DFT results

crystal  space group  case  method  remark  result  measured
Ni3ReSiV  R3m  -  r²SCAN  -  D_calc 10.62 g/cm³; energy relative to competing phases 79 meV per atom; cohesive energy (E_coh) 5.50 eV per atom; DOS(E_F) 0.69 per eV per atom  -
LiRe6Ni6B6  R-3m  no spin  r²SCAN  -  formation enthalpy 0.0 eV per atom  -
Cu3PSe4  Pmn21  -  r²SCAN  -  CBM effective mass 0.13 m₀  -
Nb  -  -  rSCAN  -  density of states N(E) averaged over approximately E_F ± 0.4 eV 1.289 states/eV per atom  -
PtRhTi2  P4/mmm  -  PBE  -  computed bandgap energy 0.0 eV  -
Re2TaTi  P4mm  -  PBEsol  -  bulk modulus 261 GPa  -
MgN4V3  R-3m  -  r²SCAN  -  bulk modulus 244 GPa  -
nitratine (NaNO3)  R-3c  -  PBE+D3  -  mean atomic volume 13 Å3/atom  volume 12.50 Å³/atom (diffraction)
Li2CoN  P6/mmm  -  r²SCAN  -  maximum local magnetic moment 1.44 Bohr magnetons; net magnetization 0.00 T; absolute spin polarisation at the Fermi level 0.0 %; energy change from FM to the most stable non-FM ordering -394 meV per magnetic atom  -
AlRhTh  P-62m  -  r²SCAN  -  plasma energy ħω_p (r2SCAN) 3.27 eV; 300 K resistivity of 8-nm-wide square nanowires calculated with the r²SCAN functional 39.8 μΩ cm; electrical resistivity due to phonon scattering at 77 K, calculated with Ziman's formula and the r2SCAN functional 8.59 μΩ cm; temperature coefficient of the phonon-limited resistivity at 300 K 0.35 % per K; r2SCAN Drude scattering time τ at 300 K 10.1 fs; ρ_max/ρ_min over crystal directions in r2SCAN 2.06  -
Al3Ga3InSb7  Cm  -  rSCAN  -  hole conductivity effective mass (directional harmonic mean) 0.126 m₀  -
SmTlPb2  P4/mmm  -  PBEsol  -  Hubbard-I promotion energy of an f electron into empty conduction states 6.1 eV  -
BaAu2Sb2  I4/mmm  -  r²SCAN  -  bandwidth of hyperbolic dispersion 0.63 eV; C* 15; lightness L* 74; a* (+ red, − green) 11; color coordinate b* 10; minimum principal-axis plasma energy ħω_p,min 3.76 eV  -
MoSSe  P-3m1  ultrathin sheet, 2-layer-thick film  PBE+D3(BJ)  -  cleavage energy 0.5 J m⁻²  -
F9In2Lu  C2/c  -  HSE06  -  computed minimum direct band gap 7.47 eV  -
IK2MgSb  Pmmn  -  optB86b-vdW  -  mean atomic volume 35 Å3/atom  -
8H-CSi  P63mc  initially P63mc, polymorph 1  WC  -  computed direct gap E_g,dir 2.766 eV  CSi (3C, F-43m): smallest direct gap 5.8 eV (X5v-X1c critical point transition, assigned with band calculation, reflectivity)
Al3Ru4Si  Im-3m  -  optB88-vdW  -  density of states N(E) averaged over approximately E_F ± 0.4 eV 0.566 states/eV per atom  -
rock-salt YSe  Fm-3m  -2% biaxial strain in the (001) plane  r²SCAN  -  density of states N(E) averaged over approximately E_F ± 0.2 eV 0.462 states/eV per atom; average Fermi velocity 8.851 10⁵ m/s; orientationally averaged unscreened plasma frequency 6.681 eV; ab-plane unscreened plasma frequency 6.742 eV; c-axis Drude plasma frequency 6.557 eV; bulk resistivity × MFP, directional mean 10.44 10⁻¹⁶ Ω m²  -
CeLuO6Pa  P-3m1  -  r²SCAN+U  -  mean atomic volume 13 Å3/atom  -
K2CuAgC4  P42/mnm  -  r²SCAN  -  D_calc 2.63 g/cm³; energy relative to competing phases 321 meV per atom; cohesive energy (E_coh) 4.57 eV per atom  -
baddeleyite-type NOTa  -  -  r²SCAN  -  net magnetic moment μ 0.0 μB/atom  -
Li  Im-3m  at a pressure of 3 GPa  r²SCAN  -  mean atomic volume 18 Å3/atom  Li (Im-3m) at ambient pressure: volume 21.61 Å³/atom (293 K, diffraction)
dhcp La  P63/mmc  -  PET-OMAD-S (machine-learned potential)  doubtful: it relaxed to a cell whose proportions differ from the given one's by over 8%  C44 2.01 GPa; Poisson's ratio (Voigt–Reuss–Hill average) 0.455; longitudinal sound velocity v_l (polycrystalline) 2.179 km s⁻¹; polycrystalline transverse sound velocity 0.629 km s⁻¹; Debye temperature from elastic constants 66.10 K  Poisson's ratio 0.28 (polycrystal, 295 K), longitudinal speed of sound 2.77 km/s (α), transverse speed of sound 1.51 km/s, Debye temperature 145 K (calorimetric, limit T to 0 K)